According to DFT-r2SCAN, monoclinic potassium chromium sulfide (KCr5S8) (space group C2/m) (at 600 K) has a cubic anharmonic force as a percentage of the harmonic force at classical thermal displacements of 23, a four-phonon scattering as a percentage of all scattering of heat-carrying phonons of 25 and a percentage of κ_lat carried by phonon coherences of 15. According to a fit to the RPA's screening (on r²SCAN's bands), rhombohedral Ga2CaGe2As2 (space group R-3m) has a range-separation parameter of the model dielectric function of 1.20 Å⁻¹. According to DFT-r2SCAN, the (131) face of monoclinic lanthanum silver antimonide (La6AgSb5) (space group C2/m) has a specific surface energy of 0.56 J/m2. At the DFT-r2SCAN level, Hg4CdF12 (space group I4/mmm) shows an enthalpy of formation of -1.54 eV atom⁻¹. At the HSEsol+SOC level, La2Pd2GeAs (space group P-6m2) (at 1 GPa) shows an average DOS within approximately ±0.2 eV of the Fermi level of 0.465 states/eV per atom. At the r²SCAN+U level, tetragonal iron protactinium tungsten oxide (Fe2PaWO8) (space group I-4m2) shows an electron eff. mass (ab plane) of 4.5 m0 and an electron m* (∥ c) of 3.1 m0. At the DFT-PBEsol level, orthorhombic barium indium oxide (space group Ima2) (+2.4% uniaxial strain along [100]) shows an E_strain of 2.573 meV per atom and a σ_uniaxial (tensile > 0) of 2.069 GPa. At the DFT-r2SCAN level, monoclinic strontium palladium germanide (SrPd9Ge3) (space group C2/m) shows a perceptual lightness L* of 81, a color coordinate a* of 1, a CIELAB b* of 5 and a CIELAB chroma C* of 6. At the DFT-r2SCAN level, orthorhombic cadmium magnesium sulfide (CdMgS2) (space group Pmn21) shows a static relative permittivity of 7.5. At the DFT-r2SCAN level, Fr3CmSb2O6 (space group P-3m1) shows a magnitude of the Cm spin magnetic moment with spin-orbit coupling of 6.26 μ_B. At the DFT-r2SCAN level, orthorhombic Al2GeO4 (space group Ama2) shows a maximum thickness-shear electromechanical coupling coefficient k² of 13.2 %, a maximum e_31,f of 0.71 C/m2 and a maximum energy harvesting figure of merit of 6.8 GPa. According to DFT-r2SCAN, cubic intermetallic ZrIrPdSn (space group F-43m) has a DOS(E_F) (with SOC) of 0.63 per eV per atom. According to r²SCAN+rVV10, triclinic C16H15IN2 (space group P-1) has an enthalpy of formation of -0.03 eV atom⁻¹. According to r²SCAN with HSE06 band edges, an In(Cd) center in tetragonal Cd2GeSiP4 (space group I-4) (site 2a at 0 0 0, in the growth that favours it most) has a formation energy at the VBM for charge state +1 of -0.76 eV, a formation energy at the VBM for charge state 0 of 1.29 eV and a formation energy at the VBM for charge state -3 of 8.20 eV. At the DFT-r2SCAN level, Ba2AgBiO6 (space group C2/m) shows an electron effective mass at 10° from the normal to the bc plane of 0.81 m0, an effective mass of electrons along the crystallographic b axis of 1.6 m0 and an electron effective mass in a direction tilted 10 degrees from the c axis of 2.7 m0. At the DFT-r2SCAN level, rhombohedral intermetallic V2WRh9 (space group R-3m) shows a modulus of elasticity in shear of 153 GPa, an E of 389 GPa, a Poisson's ratio of 0.28, a ρ of 12.3 g/cm3, a bulk modulus of 289 GPa and a universal elastic anisotropy index of 0.14. At the an optimally tuned hybrid with spin-orbit coupling level, chalcopyrite lithium gallium ditelluride shows a calculated band gap of 2.68 eV. Experiment gives it a band gap of 2.31 eV (chalcopyrite). According to DFT-r2SCAN, witherite (BaCO3) (space group Pnma) has a volume per atom of 15.3 A^3/atom. When it is measured, the volume is 15.22 Å³/atom (diffraction). At the DFT-r2SCAN level, BaCoN3 (space group C2/m) shows a vibrational free energy F_vib at T = 50 K of 73 meV per atom, a vibrational free energy F_vib at T = 100 K of 70 meV per atom, a vibrational free energy F_vib at T = 200 K of 55 meV per atom, a vibrational free energy F_vib at T = 298 K of 32 meV per atom, a vibrational free energy F_vib at T = 600 K of -73 meV per atom and a vibrational free energy F_vib at T = 1000 K of -267 meV per atom. At the DFT-HSE06 level, TiIrZnGa (space group F-43m) shows a calculated smallest direct gap of 1.10 eV, a calculated band-gap energy (incl. SOC) of 0.69 eV and a calculated SOC-corrected minimum direct gap of 1.05 eV. According to a hydrogen-like model (on r²SCAN+rVV10's band mass), a Cd(In) center in orthorhombic In4As3P (space group Pmm2) (remark: a hydrogen-like estimate) has an energy of the defect's acceptor level (E_VBM = 0) of 0.02 eV and a deepest defect level measured from the nearest band edge of 0.02 eV. According to r²SCAN+rVV10, monoclinic Na(CH4ON2)Cl·H2O (space group C2) has an E_hull of 20 meV per atom, a cohesive energy per atom of 3.96 eV atom⁻¹ and a ρ of 1.63 g/cm3. According to DFT-r2SCAN, trigonal Ce2O2S (space group P-3m1) has a net magnetic moment μ of 0.40 μ_B/atom. According to BLYP, tetragonal intermetallic Ir3RuCu2 (space group P4mm) has an average DOS within approximately ±0.2 eV of the Fermi level of 0.839 states/eV per atom.